Q: What does PBEsol+DMFT give for rhodium gallium germanide (Rh₂Ga₂Ge) (P3̄m1, trigonal)?
A: The Sommerfeld parameter γ is 6.090 mJ/(mol K²).

Task: estimate the PBEsol+DMFT result for the Ru-Rh-Co-Al compound RuRhCoAl (P3m1, trigonal).
Answer: Sommerfeld parameter γ 38.764 mJ/(mol K²)

Q: What does PBEsol+DMFT give for Ta4NiCo (I422) (+1.5% uniaxial strain along [001])?
A: The Sommerfeld parameter γ is 14.958 mJ/(mol K²).

Task: estimate the PBEsol+DMFT result for the (0001) face of Pt-Ni-Cu compound PtNi₂Cu₃ (R3̄m, rhombohedral) (6.3 Å thick film).
Answer: Sommerfeld parameter γ 31.812 mJ/(mol K²)

Task: estimate the PBEsol+DMFT result for tantalum molybdenum nitride (TaMoN) (P4/nmm, tetragonal).
Answer: Sommerfeld parameter γ 1.752 mJ/(mol K²)

Q: What does PBEsol+DMFT give for a slab model of the (0001) surface of V-Ru-Fe compound V₃Ru₂Fe₂ (≈12-Å-thick layer, indices in the ordered crystal's lattice basis)?
A: The Sommerfeld parameter γ is 54.544 mJ/(mol K²).

Task: estimate the PBEsol+DMFT result for the (0001) face of Co-Ni-Al compound CoNi₂Al₂ (R3̄m, rhombohedral) (9.7 Å thick film).
Answer: Sommerfeld parameter γ 14.485 mJ/(mol K²)

Q: What does PBEsol+DMFT give for the Sc-W-Co compound ScWCo (Imma, orthorhombic)?
A: The Sommerfeld parameter γ is 5.133 mJ/(mol K²).

Task: estimate the PBEsol+DMFT result for barium palladium silicide (BaPd₂Si) (Pmmn, orthorhombic).
Answer: Sommerfeld parameter γ 3.608 mJ/(mol K²)

Task: estimate the PBEsol+DMFT result for the Ta-Ru-Fe-In compound TaRuFeIn (F4̄3m, cubic).
Answer: Sommerfeld parameter γ 1.828 mJ/(mol K²)

Q: What does PBEsol+DMFT give for the Mn-Fe-Co-Pt compound MnFeCoPt (I4̄m2, tetragonal) (same cell size and shape as MnFeCoNi)?
A: The Sommerfeld parameter γ is 33.252 mJ/(mol K²).

Task: estimate the PBEsol+DMFT result for the V-Ru-Fe compound V₅RuFe₄ (P4/mmm, tetragonal).
Answer: Sommerfeld parameter γ 96.01 mJ/(mol K²)

Task: estimate the PBEsol+DMFT result for VSnS₂Se₂ (P3̄m1, trigonal).
Answer: Sommerfeld parameter γ 26.412 mJ/(mol K²)

Task: estimate the PBEsol+DMFT result for HfZr2CrC4 (P-1) (C2/m order).
Answer: Sommerfeld parameter γ 44.624 mJ/(mol K²)

Q: What does PBEsol+DMFT give for Zr3Ti2Ag (P4/mmm)?
A: The Sommerfeld parameter γ is 20.772 mJ/(mol K²).

Q: What does PBEsol+DMFT give for RuCo6Ni (P4/mmm)?
A: The Sommerfeld parameter γ is 98.64 mJ/(mol K²).

Task: estimate the PBEsol+DMFT result for titanium tin oxide (TiSnO) (P3m1, trigonal) (same cell size and shape as HfSnO).
Answer: Sommerfeld parameter γ 7.869 mJ/(mol K²)

Q: What does PBEsol+DMFT give for ruthenium nickel silicide (Ru₅Ni₂Si₄) (P3m1, trigonal)?
A: The Sommerfeld parameter γ is 29.66 mJ/(mol K²).

Q: What does PBEsol+DMFT give for iron arsenide (Fe₃As) (P6₃/mmc, hexagonal)?
A: The Sommerfeld parameter γ is 149.88 mJ/(mol K²).

Q: What does PBEsol+DMFT give for the Hf-Ni-Bi compound HfNiBi (F4̄3m, cubic) (-1.5% (110) biaxial strain)?
A: The Sommerfeld parameter γ is 3.921 mJ/(mol K²).

Task: estimate the PBEsol+DMFT result for the Sc-Al-Co compound Sc₂AlCo₃ (R3̄m, rhombohedral).
Answer: Sommerfeld parameter γ 17.874 mJ/(mol K²)

Task: estimate the PBEsol+DMFT result for the Ti-Cu-Ga compound TiCuGa₂ (P4/mmm, tetragonal).
Answer: Sommerfeld parameter γ 4.372 mJ/(mol K²)

Task: estimate the PBEsol+DMFT result for tantalum nickel germanide (TaNiGe) (P6̄2m, hexagonal).
Answer: Sommerfeld parameter γ 5.286 mJ/(mol K²)

Task: estimate the PBEsol+DMFT result for Ti₃Nb₃C₂As₂ (Cm, monoclinic).
Answer: Sommerfeld parameter γ 14.09 mJ/(mol K²)

Q: What does PBEsol+DMFT give for hafnium zirconium titanium nitride (Hf₂ZrTiN₂) (P2/m, monoclinic) (SL with (m, n) = (2, 2))?
A: The Sommerfeld parameter γ is 13.278 mJ/(mol K²).

Task: estimate the PBEsol+DMFT result for the Pd-Ag-Sn compound Pd₂AgSn (P4/mmm, tetragonal) (remark: doubtful: differences from other cells or methods may come from unequal k-meshes, smearings or other settings).
Answer: Sommerfeld parameter γ 4.464 mJ/(mol K²)

Task: estimate the PBEsol+DMFT result for tantalum molybdenum chromium nitride (Ta₂MoCrN₄) (P6̄m2, hexagonal).
Answer: Sommerfeld parameter γ 12.784 mJ/(mol K²)

Task: estimate the PBEsol+DMFT result for PdCo₃GeSi₃ (R3, rhombohedral).
Answer: Sommerfeld parameter γ 10.384 mJ/(mol K²)

Task: estimate the PBEsol+DMFT result for chromium iron boride (CrFeB₄) (P6/mmm, hexagonal).
Answer: Sommerfeld parameter γ 29.514 mJ/(mol K²)

Task: estimate the PBEsol+DMFT result for the Pt-Co-Al compound Pt₄CoAl₅ (P4/mmm, tetragonal).
Answer: Sommerfeld parameter γ 13.50 mJ/(mol K²)

Task: estimate the PBEsol+DMFT result for Co3Cu (P4/mmm).
Answer: Sommerfeld parameter γ 48.20 mJ/(mol K²)

Task: estimate the PBEsol+DMFT result for hexagonal molybdenum phosphide (MoP) (uniaxial [11̄00] strain of +0.8%).
Answer: Sommerfeld parameter γ 2.046 mJ/(mol K²)
In experiments on MoP (P-6m2), the Sommerfeld coefficient is 2.38 mJ/(mol K²) (from the heat capacity, on a single crystal).